DFT results

Q: What does DFT-r2SCAN give for orthorhombic URuGa2 [Cmcm, no. 63]?
A: The calculated energy band gap is 0.00 eV.

Task: estimate the r2SCAN+rVV10, calibrated result for orthorhombic SnOF2 [Pnma, no. 62].
Answer: isomer shift δ(¹¹⁹Sn) 0.10 mm/s

Task: estimate the rev-vdW-DF2 result for tetragonal ZrGeSb [P4/nmm, no. 129] (at the lattice parameters of TiGeSb).
Answer: mean density of states in a window of roughly ±0.2 eV centred on E_F 0.311 states/eV per atom

Task: estimate the AMSET (r2SCAN's bands fitted to HSE06's, with spin-orbit coupling) result for hexagonal zinc sulfide (temperature: 300, bands: hse06, carriers: holes, doping: 19).
Answer: hole drift mobility along the second-best axis at T = 300 K from AMSET 25 cm2/V·s, relative contribution of polar optical phonons to hole scattering in the pure crystal at 300 K 91 %, polar optical phonon scattering rate of holes in the pure crystal at 300 K 63.7 per ps, p-type conductivity at p = 10¹⁹ cm⁻³ and 300 K (AMSET) 32 S/cm and AMSET-predicted Seebeck coefficient α at n_h = 10¹⁹ cm⁻³ and T = 300 K 343 uV/K

Task: estimate the PBE+D3(BJ) result for a two-dimensional crystal of monoclinic SnGeSSe3 [Cm, no. 8] (2-layer).
Answer: hole conductivity effective mass (directional harmonic mean) 0.323 m₀

Q: What does PBEsol, for the best-conducting or the mean polarisation give for VCoB [Pnma] (wavelength: 450, thickness: 10)?
A: The E_pl of the lowest plasmon mode (best-conducting or average polarization) is 10.21 eV.

Q: What does DFT-PBEsol give for AlBP2 [P-4m2] (at 20 GPa)?
A: The lowest optical phonon frequency at Γ (imaginary shown as negative) is 123.0 cm⁻¹.

Task: estimate the r2SCAN+rVV10 result for RbNbS2 [R3m].
Answer: magnetization M 0.00 μB per atom

Task: estimate the DFT-r2SCAN result for hexagonal Li4AlB6 [P-6m2, no. 187].
Answer: formation energy from the elements -0.19 eV atom⁻¹

Q: What does DFT-HSE06 give for orthorhombic Sr2Co2O5 [Cmmm, no. 65]?
A: The magnetization M is 0.00 μB per atom.

Q: What does r2SCAN+U give for tetragonal K2CoI3Br2 [P-4, no. 81] (remark: the magnetic order is undecided)?
A: The magnetization M is 0.38 μB per atom.

Task: estimate the PBEsol with the coupling to phonons result for cubic NbRe [Pm-3m, no. 221].
Answer: Sommerfeld coefficient 1.35 mJ/(mol K²)

Q: What does r2SCAN+U give for tetragonal Rb2KMnF6 [I4/m, no. 87]?
A: The density ρ is 3.64 g/cm3 and the energy above the convex hull of competing phases is -16 meV/atom.

Q: What does DFT-HSE06 give for TaSbO4 [C2/c]?
A: The atomic volume is 13.2 Å³/atom.
Experiment gives TaSbO4 (Pnna) a volume of 13.37 Å³/atom (diffraction).

Task: estimate the DFT-r2SCAN result for monoclinic Ca2AlTaO6 [P21/c, no. 14].
Answer: density ρ 5.77 g/cm3, energy above the convex hull of competing phases -31 meV/atom and cohesive energy E_c 6.64 eV atom⁻¹

Task: estimate the DFT-r2SCAN result for rhombohedral Si3(PO4)N3 [R3m, no. 160].
Answer: density ρ 3.52 g/cm3, energy above the convex hull of competing phases 249 meV/atom and cohesive energy E_c 5.70 eV atom⁻¹

Task: estimate the r2SCAN+U result for rhombohedral LiNiF6 [R-3, no. 148].
Answer: atomic volume 10.4 Å³/atom

Q: What does DFT-r2SCAN give for tetragonal Li3SrCo2P3 [P4mm, no. 99] (remark: the magnetic order is undecided)?
A: The magnetization M is 0.14 μB per atom.

Task: estimate the r2SCAN+D4 result for hexagonal beryllium [P63/mmc, no. 194] (at 3 GPa).
Answer: mean density of states in a window of roughly ±0.2 eV centred on E_F 0.055 states/eV per atom

Q: What does DFT-r2SCAN give for ScH3 [Fm-3m]?
A: The formation energy from the elements is -0.49 eV atom⁻¹.

Task: estimate the DFT-HSE06 result for tetragonal CuBO2 [I-42d, no. 122].
Answer: magnetization M 0.00 μB per atom

Task: estimate the r2SCAN+U result for orthorhombic K3Cr4F12 [Amm2, no. 38].
Answer: density ρ 3.38 g/cm3 and DOS at E_F 0.091 per eV per atom

Task: estimate the DFT-PBEsol result for hexagonal Sr2PdGa3 [P-6m2, no. 187] (wavelength: 633, thickness: 10).
Answer: C* 11, flat-surface solar absorptance 42 %, visible light transmittance of a film 10 nm thick 32 %, photon-energy span of the hyperbolic band 0.00 eV, polarization contrast in reflectance at 633 nm 21 points and mean absorption cross section per unit volume of a small sphere in water at wavelengths from 400 to 700 nm 25.3 μm² per μm³

Task: estimate the DFT-PBE result for monoclinic InNbO3 [C2/m, no. 12].
Answer: formation energy from the elements -2.11 eV atom⁻¹

Task: estimate the r2SCAN+U result for monoclinic VReBr2Cl4 [C2/m, no. 12].
Answer: largest atom-resolved magnetic moment 2.27 μB, magnetization 0.00 T and ferromagnetic stabilization energy relative to the lowest competing magnetic order -165 meV per magnetic atom

Q: What does DFT-PBEsol give for tetragonal Co2HfSi2 [I4/mmm, no. 139]?
A: The atomic volume is 13.0 Å³/atom.

Task: estimate the DFT-PBEsol result for B3 beryllium telluride (at 2 GPa).
Answer: compression modulus 68 GPa
As measured, BeTe (zinc blende (B3), F-43m) at ambient pressure has a bulk modulus of 66.8 GPa (powder, 300 K).

Q: What does r2SCAN+U give for Cs2PaUO6 [Fm-3m]?
A: The density ρ is 8.05 g/cm3 and the energy above the convex hull of competing phases is 0 meV/atom.

Q: What does PBE+D3 give for antifluorite sodium oxide (at 15 GPa) (remark: doubtful)?
A: The hole conductivity effective mass (directional harmonic mean) is 4.093 m₀.

Task: estimate the DFT-r2SCAN result for hexagonal TlLuMg2O5 [P63/mmc, no. 194].
Answer: magnetization M 0.00 μB per atom

Task: estimate the DFT-r2SCAN result for In3Ta5O17 [P-1].
Answer: density ρ 8.35 g/cm3, energy above the convex hull of competing phases 12 meV/atom and cohesive energy E_c 6.56 eV atom⁻¹

Task: estimate the DFT-r2SCAN result for rhombohedral InBNSb [R3m, no. 160].
Answer: calculated energy band gap 0.00 eV